{"formula": "HfZrCAs", "sg": "P4/mmm", "xc": "PBEsol", "lowest q = 0 optical phonon frequency ν_opt (minus sign if imaginary) [cm⁻¹]": -52.45}
{"formula": "MnCrO(AsO4)", "sg": "C2/c", "xc": "r2SCAN", "calculated density [g cm⁻³]": 4.59, "energy relative to competing phases [meV per atom]": 62, "E_coh [eV/atom]": 4.82}
{"formula": "MgCuO2", "sg": "R3m", "xc": "PBE+D3(BJ)", "electronic DOS in a window of about ±0.2 eV centered on the Fermi energy [states/eV per atom]": 0.723, "mean Fermi velocity ⟨vF⟩ [10⁵ m/s]": 1.935}
{"formula": "tetragonal FeCr₂O₄", "xc": "r2SCAN+U", "calculated direct band gap [eV]": 1.95, "experimental value": "FeCr2O4 (Fddd): band gap 2.5 eV (single crystal, 10 K, optical conductivity onset from reflectivity)"}
{"formula": "Cs₂FeF₆", "sg": "I4/mmm", "xc": "HSE06", "net spin moment [μB per atom]": 0.44}
{"formula": "BaRhSb", "sg": "P-6m2", "xc": "r2SCAN", "largest atom-resolved magnetic moment [μ_B]": 0.21, "μ0M [T]": 0.05, "abs(P(EF)) [%]": 8, "FM stabilisation energy against the most favourable competing order [meV per magnetic atom]": 4}
{"formula": "MoI₂Cl", "sg": "Cmcm", "xc": "r2SCAN+rVV10", "calculated density [g cm⁻³]": 4.89, "energy relative to competing phases [meV per atom]": 9, "E_coh [eV/atom]": 3.22}
{"formula": "TlGe₃TeI₅", "sg": "P3m1", "xc": "HSE06 with spin-orbit coupling", "energy gap Eg from the HSE06 hybrid functional with spin–orbit interaction [eV]": 0.71, "HSE06 spin-splitting energy ΔE at the VBM [meV]": 183, "HSE06 share of the spin texture along one axis near the VBM [%]": 50, "overall weight of one spin axis in the VB-edge spin texture with the HSE06 hybrid functional [%]": 50, "HSE06 spin splitting at the conduction band minimum [meV]": 3}
{"formula": "LaRh₂Ge₂", "sg": "I4/mmm", "xc": "r2SCAN", "calculated density [g cm⁻³]": 8.71, "energy relative to competing phases [meV per atom]": -49, "E_coh [eV/atom]": 5.47, "density of states at the Fermi energy [per eV per atom]": 0.49}
{"formula": "ordered In₀.₅Al₀.₅P", "sg": "P4̄m2", "case": "-1.2% strain applied along the [100] axis", "xc": "PBEsol", "c [Å]": 5.701, "calculated density [g cm⁻³]": 3.738, "⟨dNN⟩ [Å]": 2.414, "d_min(In–first shell) [Å]": 2.521, "longest center-to-vertex distance in the In coordination polyhedron [Å]": 2.526, "average transverse strain [%]": 0.335}
{"formula": "YRuSi₃", "sg": "I4mm", "xc": "r2SCAN", "V/N [A^3/atom]": 16.9}
{"formula": "GaCrO₃", "sg": "R3̄", "xc": "r2SCAN+U", "net spin moment [μB per atom]": 0.00}
{"formula": "L11 PtCu", "xc": "r2SCAN", "calculated band-gap energy [eV]": 0.00}
{"formula": "ZrTi2C3", "sg": "I4/mmm", "xc": "PET-OMat-S (machine-learned potential)", "V/N [A^3/atom]": 11.3}
{"formula": "TaTiRu₂", "sg": "P4/mmm", "xc": "r2SCAN", "ΔEf [eV/atom]": -0.61}
{"formula": "CsGa₂F₇", "sg": "P4/mmm", "xc": "HSE06", "calculated band-gap energy [eV]": 7.33}
{"formula": "HfTi3O8", "sg": "Pm", "case": "-1% biaxial strain in the (001) plane", "xc": "GFN1-xTB (tight binding)", "remark": "doubtful: it relaxed to a cell whose proportions differ from the given one's by over 8%", "electron effective mass [m0]": 2.81}
{"formula": "K₁₀Pd₅Cl₂₄", "sg": "P4/mmm", "xc": "HSEsol", "calculated band-gap energy [eV]": 1.71}
{"formula": "NaV₂HSe₂", "sg": "C2/m", "case": "transition: Néel", "xc": "r2SCAN linear response", "Weiss temperature from linear-response exchange parameters [K]": -1387, "magnon bandwidth from linear-response theory [meV]": 422, "spin-wave velocity vsw from linear-response theory [km s⁻¹]": 119.7}
{"formula": "Cs₂PdF₄", "sg": "I4/mmm", "xc": "r2SCAN", "V/N [A^3/atom]": 20.1}
{"formula": "BaZnSb₂", "sg": "I4/mmm", "xc": "PBE", "V/N [A^3/atom]": 30.6}
{"formula": "rock salt AgBr", "sg": "Fm3̄m", "case": "under 8 GPa", "xc": "PBE+D3(BJ)", "calculated band-gap energy [eV]": 0.66, "experimental value": "AgBr (Fm-3m) at ambient pressure: band gap 2.5 eV (powder, UV-vis diffuse reflectance)"}
{"formula": "SrPd₅", "sg": "P6/mmm", "xc": "r2SCAN", "electronic DOS in a window of about ±0.2 eV centered on the Fermi energy [states/eV per atom]": 0.874, "ħω_p (directional average) [eV]": 4.630, "intraband plasma energy for polarisation parallel to the basal plane [eV]": 4.202, "c-axis Drude plasma frequency [eV]": 5.385, "ρ × λ (directional average) [10⁻¹⁶ Ω m²]": 10.39, "product of resistivity and electron mean free path in the ab plane [10⁻¹⁶ Ω m²]": 13.41}
{"formula": "KCu4P2", "sg": "R-3m", "xc": "r2SCAN+rVV10, for the best-conducting or the mean polarisation", "energy of the first plasmon for the polarisation of highest conductivity or averaged over polarisations [eV]": 1.44}
{"formula": "Ni2SbAs", "sg": "P-6m2", "xc": "PBEsol", "electronic DOS in a window of about ±0.2 eV centered on the Fermi energy [states/eV per atom]": 0.517, "mean Fermi velocity ⟨vF⟩ [10⁵ m/s]": 5.842}
{"formula": "WO₃", "sg": "Cm", "xc": "r2SCAN+U", "net spin moment [μB per atom]": 0.00}
{"formula": "NiS", "sg": "P4₂/mmc", "xc": "r2SCAN", "calculated density [g cm⁻³]": 4.82, "E_coh [eV/atom]": 4.25, "density of states at the Fermi energy [per eV per atom]": 0.11, "experimental value": "NiS (millerite, R3m): density 5.5 g/cm³ (specific gravity); NiS (phase not stated): cohesive energy 797 kJ/mol (heats of formation)"}
{"formula": "B20 PtAl", "case": "under 3 GPa", "xc": "r2SCAN", "electronic DOS in a window of about ±0.2 eV centered on the Fermi energy [states/eV per atom]": 0.152}
{"formula": "TiNiSi", "sg": "F-43m", "case": "at 10 GPa", "xc": "PBEsol", "remark": "without LO-TO splitting", "highest phonon wavenumber at q = 0 (without LO–TO splitting) [cm⁻¹]": 375}
{"formula": "BaSr2Ti3O9", "sg": "P4/mmm", "case": "+3% uniaxial strain along [110]", "xc": "HSE06", "calculated band-gap energy [eV]": 3.13}
{"formula": "MoTe₂", "case": "freestanding sheet, bilayer, 0° twist, Te at the hollow site", "xc": "HSE06@PBE", "calculated direct band gap [eV]": 1.587}
{"formula": "LaScS₃", "sg": "Pnma", "xc": "PBE", "ΔEf [eV/atom]": -2.10}